| crystal | space group | system | method | remark | result | measured |
|---|---|---|---|---|---|---|
| tetragonal La2PtAu3Sn4 | P-4m2 | - | r²SCAN | - | ΔE_hull 49 meV/atom; cohesive energy per atom 4.41 eV per atom; density of states at the Fermi energy 0.46 per eV per atom; γ_bare 10.8 mJ/(mol K²); mass density 10.59 g/cc; formation enthalpy with spin-orbit coupling -0.727 eV per atom | - |
| Cr3Sn | Pm-3n | - | PBEsol+DMFT | - | Sommerfeld coefficient γ 13.252 mJ/(mol K²) | - |
| orthorhombic NbV2P | Cmcm | - | r²SCAN | - | ΔE_hull 0.0 meV/atom; cohesive energy per atom 5.58 eV per atom; density of states at the Fermi energy 0.50 per eV per atom; γ_bare 4.72 mJ/(mol K²); mass density 6.70 g/cc | - |
| CsTl4Sb2 | Cmmm | - | r2SCAN+rVV10 | - | ΔE_hull 29 meV/atom; cohesive energy per atom 2.43 eV per atom; density of states at the Fermi energy 0.31 per eV per atom; γ_bare 5.11 mJ/(mol K²); mass density 8.13 g/cc; formation enthalpy with spin-orbit coupling -0.159 eV per atom | - |
| CdHfO3 | Pnma | - | r2SCAN, harmonic, at constant volume | - | C_V(298 K) from r2SCAN harmonic phonons 101.5 J/(mol K) | - |
| orthorhombic GdYPt2Ga4 | Amm2 | - | r²SCAN | - | ΔE_hull 1 meV/atom; cohesive energy per atom 4.85 eV per atom; density of states at the Fermi energy 0.35 per eV per atom; γ_bare 6.56 mJ/(mol K²); mass density 10.29 g/cc; formation enthalpy with spin-orbit coupling -0.987 eV per atom | - |
| Sr3Ce2PaN6 | C2/m | - | r²SCAN | - | vibrational contribution to the entropy at 50 K 25 J/(mol K); vibrational contribution to the entropy at 100 K 95 J/(mol K); vibrational contribution to the entropy at 200 K 230 J/(mol K); vibrational contribution to the entropy at 298 K 331 J/(mol K); vibrational contribution to the entropy at 600 K 528 J/(mol K); vibrational contribution to the entropy at 1000 K 678 J/(mol K) | - |
| tetragonal FeNi5Zn2 | I4/mmm | - | r²SCAN | - | ΔE_hull 30 meV/atom; cohesive energy per atom 4.02 eV per atom; density of states at the Fermi energy 0.36 per eV per atom; γ_bare 6.88 mJ/(mol K²); mass density 8.86 g/cc | - |
| tetragonal Ti4MnBi2 | I4/mcm | - | r2SCAN+DMFT at 600 K with a fixed double counting, paramagnetic | - | gap in the paramagnetic DMFT spectral function 0.0 eV; correlation-induced mass enhancement calculated with DMFT 1.33; DMFT Sommerfeld coefficient C_el/T per formula unit 27.6 mJ/(mol K²) | band gap 0 eV (a metal, no gap), Sommerfeld coefficient 56.98 mJ/(mol K²) (above the magnetic order at 1.9 K, from 10 to 18 K, from the heat capacity, on a single crystal) |
| Ti3In | - | (10-10) film, about 10 Å thick | PBEsol+DMFT | doubtful: the cells may differ in a second way, such as a distortion that only some of them made, so their differences needn't come from the stated change | Sommerfeld coefficient γ 18.992 mJ/(mol K²) | - |
| monoclinic Ca2CoNi3 | C2/m | under uniaxial strain of +2.4% in the [010] direction | PBEsol+DMFT | - | Sommerfeld coefficient γ 24.534 mJ/(mol K²) | - |
| cubic La6Mg23Ru | Fm-3m | - | r²SCAN | - | ΔE_hull 0.0 meV/atom; cohesive energy per atom 2.45 eV per atom; density of states at the Fermi energy 0.66 per eV per atom; γ_bare 46.5 mJ/(mol K²); mass density 3.16 g/cc | - |
| TiPdPt | Pnma | - | r²SCAN | - | ΔE_hull 20 meV/atom; cohesive energy per atom 5.66 eV per atom; density of states at the Fermi energy 0.56 per eV per atom; γ_bare 3.96 mJ/(mol K²); mass density 12.73 g/cc; formation enthalpy with spin-orbit coupling -0.827 eV per atom | - |
| trigonal ZnPtAsO6 | P-31c | - | r²SCAN | - | ΔE_hull 66 meV/atom; cohesive energy per atom 4.06 eV per atom; density of states at the Fermi energy 0.36 per eV per atom; γ_bare 7.56 mJ/(mol K²); mass density 7.61 g/cc; formation enthalpy with spin-orbit coupling -1.061 eV per atom | - |
| orthorhombic La6MgFe2 | Immm | - | r²SCAN | - | ΔE_hull 103 meV/atom; cohesive energy per atom 3.78 eV per atom; density of states at the Fermi energy 0.86 per eV per atom; γ_bare 18.18 mJ/(mol K²); mass density 5.81 g/cc | - |
| fluoborite (Mg3(BO3)F3) | - | - | r²SCAN | - | vibrational contribution to the entropy at 50 K 3 J/(mol K); vibrational contribution to the entropy at 100 K 22 J/(mol K); vibrational contribution to the entropy at 200 K 86 J/(mol K); vibrational contribution to the entropy at 298 K 148 J/(mol K); vibrational contribution to the entropy at 600 K 288 J/(mol K); vibrational contribution to the entropy at 1000 K 406 J/(mol K) | - |
| cubic Laves phase TmIr2 | - | - | r²SCAN | 4f levels left out | ΔE_hull 14 meV/atom; density of states at the Fermi energy 0.54 per eV per atom; γ_bare 3.81 mJ/(mol K²); mass density 17.58 g/cc; formation enthalpy with spin-orbit coupling -0.951 eV per atom | - |
| YCuP2 | Fmm2 | - | r²SCAN | - | ΔE_hull 28 meV/atom; cohesive energy per atom 4.68 eV per atom; density of states at the Fermi energy 0.16 per eV per atom; γ_bare 1.56 mJ/(mol K²); mass density 5.23 g/cc | - |
| tetragonal Ba2MgAu3Zn4 | P-4m2 | - | r²SCAN | - | ΔE_hull 70 meV/atom; cohesive energy per atom 2.65 eV per atom; density of states at the Fermi energy 0.45 per eV per atom; γ_bare 10.7 mJ/(mol K²); mass density 8.30 g/cc; formation enthalpy with spin-orbit coupling -0.464 eV per atom | - |
| LiRh2Mg | Fm-3m | - | PBEsol+DMFT | - | Sommerfeld coefficient γ 12.008 mJ/(mol K²) | - |
| cubic Ag2ZnI4 | Fd-3m | element: Ag | r2SCAN+rVV10, harmonic | - | r2SCAN first phonon gap ω_top/ω_bottom (no gap = 1) 1.18; zero-point energy (ZPE) calculated with r2SCAN 14.7 meV/atom; harmonic vibrational entropy at 298 K from r2SCAN 373.8 J/(mol K); mean vibration frequency of silver atoms with the r²SCAN meta-GGA 55 cm⁻¹; average force constant of the Ag atoms from the r2SCAN meta-GGA 25 N/m; r2SCAN rms vibrational amplitude of Ag per Cartesian direction at 0 K 0.062 Å | - |
| RuO2 | P42/mnm | -1.5% biaxial strain in the (001) plane | PBEsol+DMFT | - | Sommerfeld coefficient γ 11.751 mJ/(mol K²) | RuO2 (P42/mnm): Sommerfeld coefficient 5.13 mJ/(mol K²) (from 1.1 to 10 K, from the heat capacity, on a single crystal) |
| orthorhombic Y2Ir2ZnAl | Ibam | - | r²SCAN | - | ΔE_hull 45 meV/atom; cohesive energy per atom 5.43 eV per atom; density of states at the Fermi energy 0.55 per eV per atom; γ_bare 7.80 mJ/(mol K²); mass density 9.38 g/cc; formation enthalpy with spin-orbit coupling -0.822 eV per atom | - |
| orthorhombic YScS3 | Pnma | - | r²SCAN | - | vibrational contribution to the entropy at 50 K 10.0 J/(mol K); vibrational contribution to the entropy at 100 K 39.0 J/(mol K); vibrational contribution to the entropy at 200 K 98.0 J/(mol K); vibrational contribution to the entropy at 298 K 141.0 J/(mol K); vibrational contribution to the entropy at 600 K 224.0 J/(mol K); vibrational contribution to the entropy at 1000 K 286.5 J/(mol K) | - |
| orthorhombic La2Cu5Ge3 | Ibam | - | r²SCAN | - | ΔE_hull 51 meV/atom; cohesive energy per atom 4.37 eV per atom; density of states at the Fermi energy 0.48 per eV per atom; γ_bare 11.4 mJ/(mol K²); mass density 7.58 g/cc | - |
| trigonal HfMoS2Te2 | P3m1 | - | PBEsol+DMFT | - | Sommerfeld coefficient γ 6.468 mJ/(mol K²) | - |
| cubic La6Mg23Si | Fm-3m | - | r2SCAN, quasi-harmonic to first order, at constant pressure, with the electrons' part, if any | - | heat capacity at constant pressure at 300 K (r2SCAN) 732 J/(mol K) | - |
| trigonal MgAl2Si2 | P-3m1 | - | r²SCAN | - | vibrational contribution to the entropy at 50 K 7.5 J/(mol K); vibrational contribution to the entropy at 100 K 32.0 J/(mol K); vibrational contribution to the entropy at 200 K 85.0 J/(mol K); vibrational contribution to the entropy at 298 K 126.0 J/(mol K); vibrational contribution to the entropy at 600 K 207.5 J/(mol K); vibrational contribution to the entropy at 1000 K 269.5 J/(mol K) | - |
| monoclinic La6Co2In | C2/m | - | r²SCAN | - | ΔE_hull 65 meV/atom; cohesive energy per atom 4.09 eV per atom; density of states at the Fermi energy 0.67 per eV per atom; γ_bare 14.22 mJ/(mol K²); mass density 6.91 g/cc | - |
| rhombohedral MnCo2Al4 | R-3m | - | r2SCAN, harmonic | - | harmonic vibrational entropy at 298 K from r2SCAN 161.7 J/(mol K); max. phonon frequency at q = 0 (r2SCAN, without NAC) 390 cm⁻¹; largest-magnitude imaginary frequency in the r2SCAN phonon spectrum (shown as negative, 0 if none) 0 cm⁻¹; lowest optical phonon frequency ω_opt(Γ) in r2SCAN (< 0 if imaginary) 148 cm⁻¹; r²SCAN mean phonon frequency 258 cm⁻¹; zero-point energy (ZPE) calculated with r2SCAN 48.0 meV/atom | - |
| BaSrAg2P2 | P-3m1 | - | GGA-PBEsol | - | lowest q = 0 optical phonon frequency ν_opt (minus sign if imaginary) 77.82 cm⁻¹; linear CTE α_avg (300 K) 14.24 ppm/°C; CTE perpendicular to c at 300 K 12.79 ppm/°C; linear expansion coefficient α_∥c at 300 K 17.14 ppm/°C; mode-averaged Grüneisen parameter at T = 300 K 1.512; constant-pressure heat capacity at 300 K 145.62 J/(mol K) | - |
| Sr4Dy2NiAl2O11 | Immm | - | first-order quasi-harmonic phonons in HSE06 (with r2SCAN's k-mesh correction) | - | mean linear thermal expansivity α_V/3 at 300 K from HSE06 12.0 ppm/°C; linear expansion coefficient α averaged over 300–1000 K with the HSE06 hybrid functional 13.4 ppm/°C; mode-averaged Gruneisen parameter ⟨γ⟩ from HSE06 at T = 300 K 1.95; (∂P/∂T)_V at 300 K (HSE06) 5.13 MPa/K; HSE06 bulk modulus (Reuss average) at 300 K 138.4 GPa; isobaric molar heat capacity at 300 K using the HSE06 hybrid functional 406 J/(mol K) | - |